Q: What does DFT (r2SCAN) give for monoclinic CsRb2ZnF6 (P21/c)?
A: The V/N is 19.5 Å³ per atom.

Q: What does DFT (r2SCAN) give for trigonal Hf2N2Se (P-3m1)?
A: The V/N is 14.9 Å³ per atom.

Q: What does r2SCAN+rVV10 give for C13H6CrO5 (P-1)?
A: The V/N is 10.7 Å³ per atom.

Task: estimate the DFT (r2SCAN) result for cubic Ta3Al2C (P4132).
Answer: V/N 14.7 Å³ per atom

Task: estimate the r2SCAN+rVV10 result for orthorhombic CsSm2Ag3Te5 (Cmcm).
Answer: V/N 31.4 Å³ per atom
Experimentally, CsSm2Ag3Te5 (Cmcm) has a volume of 31.54 Å³/atom (293 K, diffraction).

Task: estimate the DFT-PBEsol result for trigonal cesium hexafluorostannate(IV) (P-3m1).
Answer: V/N 19.2 Å³ per atom

Task: estimate the DFT (r2SCAN) result for orthorhombic Fe2Pd8Pt (Immm).
Answer: V/N 15.0 Å³ per atom

Q: What does DFT (r2SCAN) give for monoclinic ordered Cs1.5Rb0.5CuP (Pm)?
A: The V/N is 32.2 Å³ per atom.

Task: estimate the DFT (LDA) result for Ti2Nb2W2Zn (I4mm).
Answer: V/N 15.6 Å³ per atom

Q: What does DFT-PBEsol give for In4AlSb3P2 (Cm) (-0.5% biaxial strain in the (001) plane)?
A: The V/N is 29.3 Å³ per atom.

Task: estimate the DFT-PBEsol result for orthorhombic Ca2LaPt2PdGa3 (Amm2) (at 9 GPa).
Answer: V/N 18.3 Å³ per atom

Task: estimate the DFT-PBEsol result for Ni2CuSn (Fm-3m).
Answer: V/N 12.8 Å³ per atom
Measurements on it find a volume of 13.05 Å³/atom (diffraction).

Task: estimate the hybrid DFT (HSE06) result for tetragonal CuZr2Sb3 (P-4m2).
Answer: V/N 21.9 Å³ per atom
Measurements on it find a volume of 22.51 Å³/atom (diffraction).

Task: estimate the PET-OMAD-S (machine-learned potential) result for tetragonal trilithium niobate (I4/mmm) (at 4.5 GPa).
Answer: V/N 8.5 Å³ per atom
Experiment gives Li3NbO4 (C2/m) at ambient pressure a volume of 9.39 Å³/atom (20 K, diffraction).

Task: estimate the r2SCAN+rVV10 result for monoclinic GaAl2MoTe6 (C2/m).
Answer: V/N 30.6 Å³ per atom

Q: What does DFT-PBEsol give for Ga4C3 (R-3m) (+0.8% biaxial strain in the (0001) plane)?
A: The V/N is 12.4 Å³ per atom.